Simulation summary

According to r²SCAN, RuTa on top of amorphous Al2O3 (remark: a learned potential made the glass) has a vacuum work function of the electrode cleaved from the insulator of 4.05 eV and an unrelaxed work of adhesion of 2.57 J/m².
At the r2SCAN, with independent particles level, monoclinic plutonium molybdenum carbide (Pu2Mo2C3) (space group C2/m, monoclinic) shows an optical constant k of the film at 193 nm of 2.24, a refractive index n of the film at 193 nm of 1.94 and a thickness needed to block 193 nm light to OD 3 of 47 nm.
According to r2SCAN+rVV10, the CaAgP(10-10)/cubic CdS(111)A interface has a work of separation (WoS) of 1.31 J/m², a minimum interfacial distance of 2.68 angstrom and a potential step due to the interface dipole of -1.36 eV.
At the r²SCAN level, tetragonal Ca2PtAu3Ga4 intermetallic (space group P-4m2, tetragonal) shows a n(Ga 4p) per atom summed over filled states of 2.5 and a Ga 4p-band center vs. EF (occupied states) of -3.32 eV.
According to GGA-PBEsol, LaIrP (space group I41md) has a mean atomic volume of 20 A^3/atom.
According to r²SCAN, Zn2MoO4(SO3) (space group P21) has a bulk modulus K of 58 GPa.
At the r²SCAN level, tetragonal Ac2SrH4S2 (space group I4/mmm, tetragonal) shows a lattice vibrational free energy at 50 K of 81 meV atom⁻¹, a lattice vibrational free energy at 100 K of 78 meV atom⁻¹, a lattice vibrational free energy at 200 K of 65 meV atom⁻¹, a lattice vibrational free energy at 298 K of 46 meV atom⁻¹, a lattice vibrational free energy at 600 K of -47 meV atom⁻¹ and a lattice vibrational free energy at 1000 K of -222 meV atom⁻¹.
At the LDA level, hexagonal potassium zinc phosphide (KZnP) (space group P63/mmc, hexagonal) shows a lowest q = 0 optical phonon frequency ν_opt (minus sign if imaginary) of 61.81 cm^-1.
At the r2SCAN+U level, rhombohedral NiCsP3O9 (space group R3, rhombohedral) shows a maximum sphere-projected spin moment of 1.76 μ_B.
According to HSE, cubic barium oxide (BaO2) (space group Pa-3, cubic) has a calculated electronic band gap of 4.4 eV.
At the r²SCAN level, cubic YbPd intermetallic (space group Pm-3m, cubic) shows a mean Bader effective charge QB of Yb of 1.36 e and a mean Bader effective charge QB of Pd of -1.36 e.
At the r²SCAN level, hexagonal LaMg4Cu intermetallic (space group P-62m, hexagonal) shows a highest phonon energy ħω_max of 36 meV.
At the r²SCAN level, the (0001) surface of Ta2Sn2C (space group P-3m1) shows a γ_surf of 0.1 J/m².
At the r²SCAN level, AuCu3-type In3Sc (space group Pm-3m, cubic) shows a R(450 nm) of 60 %, a R(550 nm) of 71 %, a R(633 nm) of 72 % and a R(650 nm) of 72 %.
At the r²SCAN level, a neutral Sb_{Pd} center in cubic palladium copper antimonide (PdCu4Sb) (space group F-43m, cubic) (24-atom host supercell) shows an average outward displacement of the defect's nearest neighbors of 0.062 angstrom and a largest displacement magnitude among host-lattice atoms of 0.211 angstrom.
At the HSE level, triclinic rubidium gadolinium chloride (RbGdCl4) (space group P-1, triclinic) shows a calculated electronic band gap of 5.9 eV.
At the r2SCAN+rVV10 shifted to the HSE06 gap level, tetragonal TiTl2BrCl5 (space group I4mm, tetragonal) shows a direct absorption onset at α = 1 μm⁻¹ of 3.02 eV, a calculated absorption edge offset above Eg of 0.23 eV, a direct absorption onset at α = 10 μm⁻¹ of 3.30 eV, an α_dir(589 nm) of 0.00 per μm and a η_max of an ideal 0.5 μm thick solar cell (direct transitions only) of 3.9 %.
At the PBEsol+DMFT at 600 K with a fixed double counting level, trigonal lithium magnesium iron telluride (LiMg2Fe3Te6) (space group P-31m, trigonal) (double counting: fixed, bands: pbesol, kelvin: 600) shows a smaller of the magnetic-ion shares of the valence and conduction band edge states in DMFT, taken as 0 when no gap exists or a wide band sets it of 0.00 % and a site-averaged persistent magnetic moment μ_Fe in DMFT of 2.97 μ_B.
According to r²SCAN, hexagonal scandium nickel silicide (Sc3Ni11Si4) (space group P63/mmc, hexagonal) has a R(450 nm) of 57 %, a R(550 nm) of 61 %, a R(633 nm) of 61 % and a R(650 nm) of 62 %.
At the r²SCAN level, Sc3Cr2Mn7 (space group C2) shows a zz component of the Cr electric-field-gradient tensor in its principal axis system of -2.42 ×10²¹ V/m², a quadrupole asymmetry parameter for chromium of 0.95, a Cr NQCC (absolute value) of 8.79 MHz and a frequency of the uppermost Cr NQR line of 5.02 MHz.
According to WC, FeRhAl2 (space group P4/mmm) has a magnetization M of 0.1 μB/atom.
At the r²SCAN level, monoclinic bismuth aluminum sulfide (BiAlS2) (space group C2/c, monoclinic) shows a C44 of 39.3 GPa, a C55 of 11.7 GPa, a C66 of 8.9 GPa, a C15 of 24.4 GPa, a C25 of -8.1 GPa and a C35 of -8.4 GPa.
At the GGA-PBEsol level, hexagonal vanadium chromium rhodium carbide (V36CrRh17C18) (space group P-6m2, hexagonal) shows a mean atomic volume of 11 A^3/atom.
According to r2SCAN+U+rVV10, C4H8MnN2O6 (space group C2/c) has a mean atomic volume of 10 A^3/atom. Experiment gives it a volume of 10.30 Å³/atom (110 K, diffraction).
According to r2SCAN+rVV10, orthorhombic lead sulfide (PbS) (space group Cmcm, orthorhombic) (remark: elastically unstable) has a ρ of 7.70 g/cc. In the lab, PbS (cubic, Fm-3m) shows a density of 7.5 g/cm³.
At the GGA-PBEsol level, rhombohedral Ca2NCl (space group R-3m, rhombohedral) ([1-100]–[11-20] shear strain: +3%) (remark: doubtful) shows an electron effective mass m* of 0.56 m_e.
At the r²SCAN level, tetragonal CdMgGe2P4 (space group I-4, tetragonal) (600 K) shows a wavenumber below which vibrational modes carry 50% of the heat current of 41 cm^-1 and a wavenumber below which vibrational modes carry 90% of the heat current of 122 cm^-1.
At the HSE level, monoclinic lithium ytterbium tungsten oxide (LiYbW2O8) (space group P2/c, monoclinic) (geometry optimized at the HSE06-D3 level) shows a high-frequency dielectric constant ε∞ of 3.95.
At the HSE level, monoclinic C5H12ClN (space group P21/c, monoclinic) shows a calculated electronic band gap of 5.9 eV.
At the r2SCAN+U and HSE06 level, langasite NbFe3Ba3Si2O14 shows a static dielectric constant of 14.
According to GGA-PBEsol, monoclinic chromium telluride (Cr3Te4) (space group C2/m, monoclinic) has a spin-resolved e-ph coupling parameter λ (minority spin) of 0.20 and a spin-resolved λtr for the minority channel of 0.21.
At the r²SCAN level, triclinic CaAgS2O8 (space group P-1, triclinic) shows an E_hull of 36 meV atom⁻¹, a cohesion energy of 4.46 eV atom⁻¹ and a ρ of 3.56 g/cc.